Calculated properties

Q: What does PBEsol give for ordered TaGe0.5Si1.5 [P4mm]?
A: The intrinsic resistivity at 300 K is 10 μΩ-cm.
In experiments on TaGe0.5Si1.5 (alloy, P6222), the resistivity is 73 μΩ cm (298 K).

Q: What does PBEsol give for CHfNZr (11-20) [R3m] (4.9 Å thick)?
A: The nearest-neighbor distance averaged over all atoms is 2.184 Å, the separation of the film's two opposite outermost atomic planes is 3.297 Å and the closest atom–atom distance is 2.144 Å.

Task: estimate the the Bethe-Salpeter equation (on r²SCAN's bands) result for B2CdO6Zr [R-3] (gap: G0W0).
Answer: E_b^BSE (lowest singlet exciton) 1.049 eV, energy of the first bright exciton relative to the lowest singlet exciton 0.000 meV, energy difference ΔE between the first non-dark singlet state and the lowest singlet state 0.000 meV, first bright exciton's total oscillator strength 0.48 per nm³, polarization-maximized oscillator strength of the lowest bright excitonic transition 1.4 per nm³ and singlet–triplet energy gap ΔE_ST 184.5 meV

Task: estimate the r2SCAN result for C3Mo2Sm2 [C2/m] (remark: 4f moments left out).
Answer: magnetization M 0.0 μ_B/atom

Q: What does PBEsol give for ILa2 [P-3m1] (remark: the magnetic order is undecided)?
A: The largest atom-resolved magnetic moment is 0.12 μB, the spontaneous magnetization is 0.06 T, the magnitude of the spin polarisation of the Fermi-level density of states is 17 % and the FM stabilisation energy against the most favourable competing order is 1 meV per magnetic atom.

Task: estimate the r²SCAN, for the best-conducting or the mean polarisation result for Al2CuLi [P4/mmm].
Answer: lowest plasmon energy ħω_p (highest-conductivity or averaged polarization) 15.81 eV

Task: estimate the r2SCAN result for MgMnSeS [Pmm2].
Answer: DOS effective mass of electrons m_de 0.81 m_0, effective electron mass m_n* in the direction of lowest mass 0.48 m_0, largest principal value of the conduction-band effective mass tensor 1.19 m_0, energy of the next band above the CBM at the same k-point, relative to the CBM 0.41 eV, hole DOS mass 2.33 m_0 and minimum eigenvalue of the hole effective-mass tensor 0.64 m_0

Q: What does PBEsol give for SiGe3O8 [Immm]?
A: The S-wave velocity of the polycrystalline material is 5.061 km s⁻¹ and the θ_D from elastic constants is 803.5 K.

Task: estimate the LDA result for B2 OsSi.
Answer: density of states within about 0.2 eV of the Fermi energy 0.131 states/eV per atom

Task: estimate the band alignment (HSE06, as a correction to r²SCAN) result for the (110) surface of Sr2LuTaO6 [C2/m] (against: SiC).
Answer: HSE06 electron injection barrier from cubic SiC 3.87 eV, HSE06 valence band offset (hole barrier) from cubic SiC -0.69 eV and limiting injection barrier from cubic SiC (HSE06) -0.69 eV

Task: estimate the PBEsol result for trirutile-type MgO6Ta2.
Answer: ε_s 30
Experimentally, it has a static permittivity of 30.5 (powder, microwave dielectric measurement).

Task: estimate the r²SCAN+rVV10 result for CoK5O2Te [P4/mmm].
Answer: degree of spin polarisation of a current flowing in the best direction 0.0 %, max. AM spin splitting 0.00 eV and average AM spin splitting 0.000 eV